Simulation summary

According to HSE06, monoclinic Na3FeSiO7C in P21/m, monoclinic has a maximum absolute site-projected moment within Fe spheres of 3.98 Bohr magnetons and a maximum absolute site-projected moment within O spheres of 0.12 Bohr magnetons. At the HSE06 level, monoclinic IrK2Cs2O6 in C2/m, monoclinic shows a maximum absolute site-projected moment within O spheres of 0.30 Bohr magnetons and a maximum absolute site-projected moment within Ir spheres of 0.28 Bohr magnetons. According to HSE06, tetragonal IrCs2Cl5F in I4mm, tetragonal has a maximum absolute site-projected moment within Ir spheres of 0.51 Bohr magnetons. At the HSE06 level, melilite-type CoSr2Ge2O7 shows a maximum absolute site-projected moment within Co spheres of 2.51 Bohr magnetons. Experiment gives it an ordered moment of 2.81 μB (for Co, 2.5 K, neutron powder diffraction). According to HSE06, chalcanthite (CuSO4·5H2O) has a maximum absolute site-projected moment within Cu spheres of 0.81 Bohr magnetons. According to HSE06, rhombohedral Mn3VSb2P6O24 in R3, rhombohedral has a maximum absolute site-projected moment within Mn spheres of 4.13 Bohr magnetons and a maximum absolute site-projected moment within V spheres of 0.80 Bohr magnetons. According to HSE06, RaCrF6 in C2/m has a maximum absolute site-projected moment within Cr spheres of 1.63 Bohr magnetons. At the HSE06 level, rhombohedral Cr3ZnNa4O8 in R-3m, rhombohedral shows a maximum absolute site-projected moment within Cr spheres of 2.45 Bohr magnetons. At the HSE06 level, monoclinic Ni3SbP4O16 in Pm, monoclinic shows a maximum absolute site-projected moment within Ni spheres of 1.72 Bohr magnetons and a maximum absolute site-projected moment within O spheres of 0.18 Bohr magnetons. At the HSE06 level, Sr4Ta3VO12 in Im-3m shows a maximum absolute site-projected moment within V spheres of 1.96 Bohr magnetons. At the HSE06 level, cubic PtFeBa2O6 in Fm-3m, cubic shows a maximum absolute site-projected moment within Fe spheres of 3.99 Bohr magnetons, a maximum absolute site-projected moment within Pt spheres of 0.42 Bohr magnetons and a maximum absolute site-projected moment within O spheres of 0.20 Bohr magnetons. According to HSE06, tetragonal TiMnO4 in I-4m2, tetragonal has a maximum absolute site-projected moment within Mn spheres of 2.63 Bohr magnetons. At the HSE06 level, monoclinic MgN3O9 in Cc, monoclinic shows a maximum absolute site-projected moment within O spheres of 0.21 Bohr magnetons. According to HSE06, rhombohedral V3CaRb2F12 in R-3m, rhombohedral has a maximum absolute site-projected moment within V spheres of 1.78 Bohr magnetons. According to HSE06, monoclinic LaAu2S4O16 in C2/m, monoclinic has a maximum absolute site-projected moment within Au spheres of 0.55 Bohr magnetons. At the HSE06 level, Co3Mn2Cr3O16 in Cm shows a maximum absolute site-projected moment within Mn spheres of 2.71 Bohr magnetons, a maximum absolute site-projected moment within Cr spheres of 1.71 Bohr magnetons, a maximum absolute site-projected moment within Co spheres of 1.11 Bohr magnetons and a maximum absolute site-projected moment within O spheres of 0.14 Bohr magnetons. According to HSE06, tetragonal SnMnO4 in I-4m2, tetragonal has a maximum absolute site-projected moment within Mn spheres of 2.69 Bohr magnetons. At the HSE06 level, monoclinic WCoSr2O6 in P21/c, monoclinic shows a maximum absolute site-projected moment within Co spheres of 2.64 Bohr magnetons. Experimentally, it has an ordered moment of 2.35 μB (powder, for Co, 4 K, neutron diffraction). According to HSE06, trigonal IrCrLaO6 in P-31c, trigonal has a maximum absolute site-projected moment within Cr spheres of 2.33 Bohr magnetons, a maximum absolute site-projected moment within Ir spheres of 1.14 Bohr magnetons and a maximum absolute site-projected moment within O spheres of 0.17 Bohr magnetons. According to HSE06, BaLa3Mn4O12 in Pmm2 has a maximum absolute site-projected moment within Mn spheres of 3.35 Bohr magnetons. At the HSE06 level, thortveitite-type Mn2As2O7 shows a maximum absolute site-projected moment within Mn spheres of 4.25 Bohr magnetons. At the HSE06 level, Na2BaCrO4 in I-42m shows a maximum absolute site-projected moment within Cr spheres of 1.55 Bohr magnetons. At the HSE06 level, monoclinic C4H16Mn2N2O14P2 in P21/c, monoclinic shows a maximum absolute site-projected moment within Mn spheres of 4.23 Bohr magnetons. According to HSE06, trigonal Cr2LiRb3Br9 in P-3m1, trigonal has a maximum absolute site-projected moment within Cr spheres of 3.27 Bohr magnetons.